Calculated properties

Compound & Symmetry & Case & Functional & Mn²⁺ photoluminescence (PL) energy [eV] \\
\hline
Ca3CdF8 & Pm-3m & - & a hybrid's calculation of manganese's light (HSE06 ΔSCF on r²SCAN+U's structure, scaled to measurement) & 2.42 \\
Mg₈B₁₂O₂₅Te & P4̄3m & - & a hybrid's calculation of manganese's light (HSE06 ΔSCF on r²SCAN+U's structure, scaled to measurement) & 2.41 \\
Mg₂₇Te₂₃S₄ & F4̄3m & - & a hybrid's calculation of manganese's light (HSE06 ΔSCF on r²SCAN+U's structure, scaled to measurement) & 2.4 \\
Sr₅O₂(AsO₃)(AsO₄) & P2₁ & ion: Mn2+ & a hybrid's calculation of manganese's light (HSE06 ΔSCF on r²SCAN+U's structure, scaled to measurement) & 1.89 \\
Mg5Cd3Hf4O16 & Pm & - & a hybrid's calculation of manganese's light (HSE06 ΔSCF on r²SCAN+U's structure, scaled to measurement) & 2.06 \\